Simulation summary

CaZn2N2 (P-3m1) / hybrid DFT (HSE06) / calculated electronic band gap: 1.86 eV; vs experiment: band gap = 1.9 eV (crystalline CaZn2N2, powder, 300 K, optical absorption)
In3AsSe2I2 (Imm2) / r2SCAN+rVV10 / calculated Eg (direct): 0.97 eV